Simulation summary

We ran evGW0 from r²SCAN on Ca2 Ge1 Sn1 Te4 (space group Cm) and found that its Eg^dir (evGW₀) is 1.00 eV. We ran evGW0 from r²SCAN on cubic YOF (space group F-43m) and found that its Eg^dir (evGW₀) is 8.86 eV. Experimentally, YOF (R-3m) has a band gap of 7.2 eV (powder).